First-principles data

When Bi1 Cu1 Se2 [R3m] is calculated with r²SCAN+SOC, the V/N is 27.9 Å³/atom.
When Ga1 Ti3 Zn2 [P4/mmm] is calculated with r²SCAN, the V/N is 15.4 Å³/atom.
When As1 Ga4 N1 P2 [P-4m2] is calculated with GGA-PBEsol, the V/N is 18.1 Å³/atom.
When Co3 Hf2 Ir1 [R-3m] is calculated with r²SCAN, the V/N is 14.6 Å³/atom.
When Mn3 Pd1 [P4/mmm] is calculated with r²SCAN, the V/N is 14.8 Å³/atom.
When Cd1 Te1 is calculated with HSE, the V/N is 35.5 Å³/atom. In the lab, it shows a volume of 34.01 Å³/atom (diffraction).
When Cd1 In1 Na1 S4 Zn1 [P1] (ordered, space group P1, 60% unlike pairs) is calculated with MACE-MPA-0 (machine-learned potential) (remark: doubtful: this method may have relaxed the cell to another structure than the given one), the V/N is 25.8 Å³/atom.
We ran r²SCAN+rVV10 on Li1 Pu2 Te4 Tl1 [Cm] and found that its V/N is 33.1 Å³/atom.
When XA-type Fe2CoSi is calculated with r²SCAN, the V/N is 10.8 Å³/atom.
We ran GGA-PBEsol on La2 O6 Sc1 Y1 [R3] and found that its V/N is 14.8 Å³/atom.
When Cs1 Gd1 Se2 [R-3m] is calculated with r²SCAN+rVV10, the V/N is 32.6 Å³/atom.
We ran r²SCAN+rVV10 on Ac1 Cl6 Na1 Pb1 [P42nm] and found that its V/N is 31.9 Å³/atom.
When Pd1 Rh1 Sr4 [C2/c] is calculated with r²SCAN, the V/N is 33.2 Å³/atom.
When As1 Te5 Zr4 [C2/m] is calculated with r²SCAN+rVV10, the V/N is 27.2 Å³/atom.
We ran r²SCAN+rVV10 on As3 K1 Mg4 [R-3m] and found that its V/N is 24.8 Å³/atom.
We ran SevenNet-0 (machine-learned potential) on C1 Ge5 Si2 [P3m1] and found that its V/N is 19.4 Å³/atom.